Simulation summary

DFT-HSE06 gives stannite Cu₂MnGeSe₄ a calculated min. direct gap of 1.16 eV. Measurements on Cu2MnGeSe4 (Pmn21) find a band gap of 1.48 eV.
DFT-HSE06 gives triclinic KMn(SeO₄)₂ (space group No. 2) a calculated min. direct gap of 3.16 eV.
PBE0 predicts that LaFe4Sb12 (space group Im-3) (remark: in its own antiferromagnetic order) has a magnetic moment of 0.00 μB/atom.
DFT-r2SCAN gives monoclinic CuBSe₂ (space group No. 12) (at a temperature of 600 K) a phonon frequency below which 50% of the heat is carried of 63 cm-1.
r²SCAN with HSE06 band edges predicts that a missing Zn atom (V_Zn) in trigonal ordered Cd₀.₂Zn₀.₈S (space group No. 156) (1b position, fractional coordinates 1/3, 2/3, 0.1) (remark: further charges may be stable) has a transition level ε(−/2−) measured from the VBM of 0.97 eV and a transition level ε(−/2−) measured down from the CBM of 1.59 eV.
DFT-r2SCAN predicts that Sr2Au4ZnGa3 (space group P-4m2) has a N_4d(EF) of Sr in states/(eV·Sr atom) of 0.63, a N_5d(EF) of Au in states/(eV·Au atom) of 0.11, a N_3d(EF) of Zn in states/(eV·Zn atom) of 0.008, a N_4s(EF) of Ga in states/(eV·Ga atom) of 0.066 and a N_4p(EF) of Ga in states/(eV·Ga atom) of 0.70.
DFT-r2SCAN predicts that matlockite-type SrClF (space group P4/nmm) (at 300 K) has a size of cubic forces relative to harmonic forces in per cent for classical thermal motion of 18, a percentage of the inverse lifetime of heat-carrying phonons due to four-phonon collisions of 10 and a percentage contribution of tunneling to thermal conductivity of 5.
DFT-r2SCAN predicts that half-Heusler ZrRhSb (at a temperature of 300 K) has a phonon frequency below which 50% of the heat is carried of 87 cm-1 and a phonon frequency below which 90% of the heat is carried of 161 cm-1.